We ran hybrid DFT (HSE06) on Ba₂ZrSnO₆ (Fm-3m) and found that its theoretical min. direct gap is 5.90 eV. In experiments on BaZr0.5Sn0.5O3 (alloy, Pm-3m), the band gap is 4.2 eV (UV-vis diffuse reflectance at room temperature).

We ran HSE06+D3 on Li₂(NH₂)Br (Cmm2) and found that its theoretical min. direct gap is 5.41 eV, its theoretical density is 2.56 g cm⁻³ and its formation energy with respect to competing phases is 53 meV/atom.